Computed values

* alpha-AlF3 [R-3c], +1.5% biaxial strain in the (0001) plane: PBEsol lattice parameter a 5.020 Å, cell parameter along the c axis 12.45 Å, ρ 3.079 g/cm^3, average nearest-neighbour interatomic distance 1.809 Å, minimum first-shell distance around Al 1.809 Å, d_max from Al to its first coordination shell 1.809 Å; vs experimental value: unstrained AlF3 (R-3c): a = 4.931, c = 12.446 Å (powder X-ray diffraction), density 3.07 g/cm³ (288 to 298 K)
* WMoN2 [Pmm2], -1% biaxial strain in the (100) plane: PBE lattice parameter a 2.888 Å, unit-cell edge length b 2.848 Å, cell parameter along the c axis 4.931 Å, ρ 12.60 g/cm^3, average nearest-neighbour interatomic distance 2.166 Å, minimum first-shell distance around N 2.145 Å
* Sc2Ge2Te5 [P-3m1], +1.5% biaxial strain in the (0001) plane: rev-vdW-DF2 lattice parameter a 4.231 Å, cell parameter along the c axis 16.88 Å, ρ 5.541 g/cm^3, average nearest-neighbour interatomic distance 2.930 Å, minimum first-shell distance around Te 2.854 Å, d_max from Te to its first coordination shell 3.081 Å
* HfSiC2 [P-4m2], +0.75% biaxial strain in the (001) plane: r²SCAN lattice parameter a 3.324 Å, cell parameter along the c axis 4.762 Å, ρ 7.277 g/cm^3, average nearest-neighbour interatomic distance 2.002 Å, minimum first-shell distance around Si 1.956 Å, d_max from Si to its first coordination shell 1.956 Å
* YScInN3 [I4mm]: PBEsol lattice parameter a 3.302 Å, cell parameter along the c axis 13.99 Å, ρ 6.328 g/cm^3, average nearest-neighbour interatomic distance 2.253 Å, shortest interatomic distance d_min 2.211 Å
* RuCuAl4 [P4/mmm], Zn substituting for Al, 6.25% Zn: r²SCAN lattice parameter a 4.276 Å, cell parameter along the c axis 5.395 Å, mean dopant–neighbour distance over the 10 closest atoms 2.755 Å, ΔV/V (per-atom volumes) -0.035 %
* C54 TiSi2, +1% biaxial strain in the (001) plane: PBEsol lattice parameter a 4.809 Å, unit-cell edge length b 8.264 Å, cell parameter along the c axis 8.476 Å, ρ 4.103 g/cm^3, average nearest-neighbour interatomic distance 2.526 Å, minimum first-shell distance around Si 2.520 Å; vs experimental value: TiSi2 (Fddd): a = 4.8, b = 8.27, c = 8.55 Å (quoted from Rosenkranz and Frommeyer, on the paper's own axes); unstrained TiSi2 (C54, Fddd): density 4.12 g/cm³ (calculated from lattice constants, X-ray)
* MgO, at 4.5 GPa: PBEsol lattice parameter a 4.179 Å, ρ 3.669 g/cm^3, average nearest-neighbour interatomic distance 2.089 Å, minimum first-shell distance around O 2.089 Å, d_max from O to its first coordination shell 2.089 Å, volumetric strain -2.666 %; vs experimental value: MgO (Fm-3m) at ambient pressure: density 3.58 g/cm³ (Irtran 5); MgO (rock salt, Fm-3m) at ambient pressure: a = 4.211 Å